First-principles data

With DFT (PBE), we obtain for Mg2CdZn3O6 (Cm) an electron band mass of 0.20 mₑ.

With SCAN, we obtain for GaBP2 (P3m1) an electron band mass of 0.31 mₑ.

In experiments on unstrained Tl3SbS3 (R3m), the electron mass is 0.12 m_e (10 K, from exciton line shapes in wavelength-modulated reflection). Calculations on Tl3SbS3 (R3m) (+6.75% shear strain between [0001] and [1-100]) with DFT (PBE) (remark: doubtful: the k-points may have missed a band edge, or a crossing of bands) yield an electron band mass of 0.28 mₑ.

Experiment gives CdS (wurtzite, P63mc) at ambient pressure an electron mass of 0.21 m_e (300 K). Calculations on wurtzite CdS (P63mc) (at 1.5 GPa) with PBE+D3 yield an electron band mass of 0.13 mₑ.